Simulation summary

- C₂₀H₁₆ClNO (P-1, #2): HSE06 theoretical min. direct gap 2.67 eV, theoretical energy gap including spin-orbit interaction 2.67 eV
- intermetallic Mg₃Pd₂Cu (P4/mmm, #123): r2SCAN plasma frequency ω_p 7.28 eV, root-mean-square Fermi velocity 9.34 ×10⁵ m/s, ρ_0 × λ 9.14 ×10⁻¹⁶ Ω m², min. plasma freq. 7.13 eV, maximum plasma frequency 7.57 eV, ρλ along the most favorable axis 8.97 ×10⁻¹⁶ Ω m²
- Ba2SeS (I41/amd): r2SCAN+rVV10 average partial charge on barium by Bader partitioning 1.45 e, average partial charge on selenium by Bader partitioning -1.43 e, average partial charge on sulfur by Bader partitioning -1.47 e
- magnesium nickel silicide (MgNi₂Si) (Pnma, #62): r2SCAN CIELAB lightness 77, a* (CIELAB colour) 2, b* value 6, chroma (C*_ab) 7
- FrTe₂O₆ (R-3m, #166): HSE06 theoretical min. direct gap 1.50 eV, theoretical energy gap including spin-orbit interaction 1.47 eV, theoretical lowest direct energy gap with spin–orbit effects 1.50 eV
- intermetallic La₄Au₅Zn₃ (Pm, #6): r2SCAN per-atom electron population of the occupied La(5d) states 2.4, mean energy of the filled lanthanum 5d states measured from the Fermi level -2.40 eV, per-atom electron population of the occupied La(4f) states 0.2, mean energy of the filled lanthanum 4f states measured from the Fermi level -1.89 eV, per-atom electron population of the occupied Au(5d) states 9.6, mean energy of the filled gold 5d states measured from the Fermi level -4.86 eV
- Cd4P2I3 (Pbca): MS2 volume 29 Å3/atom [experiment: volume = 28.83 Å³/atom (diffraction)]
- calcium copper fluoride (CaCuF₆) (R-3, #148), under biaxial strain of +0.8% in the (0001) plane: SevenNet-l3i5 (machine-learned potential) min. optical phonon freq. at Γ (imag. as negative) 93.64 cm^-1